DFT results

O$_6$ScSr$_2$Ta [I4/m]
functional: PBEsol
remark: doubtful
hole mass (harmonic mean over directions): 2.249 m_e

ScNbMnFe [P42/mmc], +3% biaxial strain in the (001) plane
functional: LDA (VWN)
density of states within about 0.2 eV of the Fermi level: 1.077 states/eV per atom
spin polarisation near the Fermi level: -22.97 %
largest spin moment on one atom: 0.251 μB

Co$_2$InZr [Fm$\bar{3}$m]
functional: r2SCAN
elastic constant (C11): 230 GPa
elastic constant (C12): 88.3 GPa
elastic constant (C44): 100 GPa

L10 platinum manganese
functional: revTPSS
largest atomic moment: 3.68 μB
magnetisation: 0.00 T
size of the spin polarisation at Fermi level: 0.00 %
lead of parallel spins over the best other order: -330 meV per magnetic atom
lab value: ordered moment = 4.3 μB (for Mn, atomically ordered)

CaPbZn [P6$_3$/mmc]
functional: r2SCAN
wavelength (dip in reflectance): 440 nm
reflectance (dip in reflectance): 46 %

ordered Hg$_{0.5}$Cd$_{0.5}$S [P$\bar{4}$m2], electron transport
functional: r2SCAN with spin–orbit coupling
remark: The undoped crystal's own electrons and holes change the coefficient by 10 μV/K or more up to 10¹⁸ per cm³ at 900 K, and the second set's often at heavier doping and lower temperature too. Those values hang on the gap, and on giving electrons and holes the same relaxation time. r2SCAN usually makes a gap too narrow. HSE06 gives these bands a gap of 1.22 eV
highest power factor over relaxation time (300 K): 1.1 ×10¹⁰ W/(m K² s)
highest power factor over relaxation time (600 K): 3.1 ×10¹⁰ W/(m K² s)
highest power factor over relaxation time (900 K): 5.7 ×10¹⁰ W/(m K² s)

chromium diboride (CrB$_2$) [R$\bar{3}$m], double counting: fixed, bands: r2scan, kelvin: 600
functional: r2SCAN+DMFT at 600 K with a fixed double counting
magnetic ions' share of the states at the poorer edge of the gap by DMFT, taken as 0 if there is no gap or a wide band sets it: 0.00 %

CaLa3Co2O8 [Cm]
functional: HSE06
computed band gap: 1.52 eV

HfNi$_7$ [Fm$\bar{3}$m]
functional: r2SCAN
permittivity at 633 nm (ε1): -5.7
permittivity at 633 nm (ε2): 21

carborundum (SiC), gold hopping between interstitial positions, 3C, singly positive
functional: RPA+ on HSE06's orbitals
remark: this method missed its lab check
migration barrier (in all three dimensions): 1.69 eV

CaSe$_4$SnSr$_2$ [P2/m]
functional: r2SCAN+rVV10 and r2SCAN
hole Frohlich coupling: 2.29
hole polaron binding: 50 meV
hole polaron mass: 0.99 m_e
mean longitudinal polar phonon: 21 meV

a-HfO$_2$ with a crystalline NbTaC$_2$ overlayer, interfacial oxygen 2 nm⁻²
functional: r2SCAN with HSE06 band edges
remark: a learned potential made the glass; doubtful
hole barrier: 3.074 eV

NaI(110) (Fm$\bar{3}$m)/RuSb$_2$(110) (Pnnm) stack
functional: r2SCAN+rVV10 with HSE06 band edges
valence offset (film less substrate): -1.47 eV
conduction offset (film less substrate): 2.48 eV

ullmannite-type IrSSb
functional: r2SCAN
volume: 18.7 Å³ per atom
lab value: IrSSb (Pca21): volume = 18.23 Å³/atom (diffraction)

GeMg$_2$O$_8$SnZn$_2$ [C2/m]
functional: rigid-ion Morse (force field)
lowest optical phonon at the zone centre (negative if imaginary): 145.3 cm⁻¹

Sr2Ag3AuZn4 [P-4m2]
functional: r2SCAN
colour CIELAB (L*): 89
colour CIELAB (a*): 1
colour CIELAB (b*): 1
colour CIELAB (C*): 2

AsO$_3$Y [R3m]
functional: r2SCAN
gap slope with pressure: 2.0 meV/GPa
computed gap slope with log volume: -0.13 eV
computed least direct gap slope with log volume: -0.09 eV
hydrostatic bulk modulus: 61.8 GPa

C$_2$NbP$_2$Ti$_3$ [P3m1]
functional: r2SCAN
states at the Fermi level per eV per atom of its element (Ti 3d): 0.61
states at the Fermi level per eV per atom of its element (Nb 4d): 0.71
states at the Fermi level per eV per atom of its element (C 2p): 0.081
states at the Fermi level per eV per atom of its element (P 3p): 0.16

C$_{17}$H$_{14}$FNO$_3$ [P2$_1$]
functional: r2SCAN+rVV10
hole mass (at 4° from c): 13 m_e
hole mass (along b): 15 m_e

Ag$_5$Al$_4$Ca$_2$ [Fmmm]
functional: r2SCAN
quadrupole coupling size (Al): 8.28 MHz
highest NQR line (Al): 2.45 MHz

Y2CuZn2 [Immm]
functional: r2SCAN
unscreened plasma energy of free electrons: 3.73 eV
least unscreened plasma energy over polarisations: 3.04 eV
lowest plasmon: 12.51 eV
plasmonic quality −ε1/ε2 at 633 nm: 0.69
sunlight absorbed by an opaque piece: 36 %
daylight through a 10 nm film: 34 %

AlCrMn$_2$Nb$_3$Si$_2$ [Amm2], double counting: fixed, bands: r2scan, kelvin: 600
functional: r2SCAN+DMFT at 600 K with a fixed double counting
magnetic ions' share of the states at the poorer edge of the gap by DMFT, taken as 0 if there is no gap or a wide band sets it: 0.00 %

AlLa$_3$S$_6$ [Cmc2$_1$]
functional: r2SCAN
remark: signs depend on the cell's orientation
second-harmonic coefficient (d33): -6.01 pm/V
second-harmonic coefficient (d31): 3.97 pm/V
second-harmonic coefficient (d32): 2.98 pm/V

RbVOF3 [Pbam]
functional: r2SCAN+U
mean Bader basin volume (Rb): 25.9 Å³
mean Bader basin volume (V): 7.3 Å³
mean Bader basin volume (O): 18.9 Å³
mean Bader basin volume (F): 14.3 Å³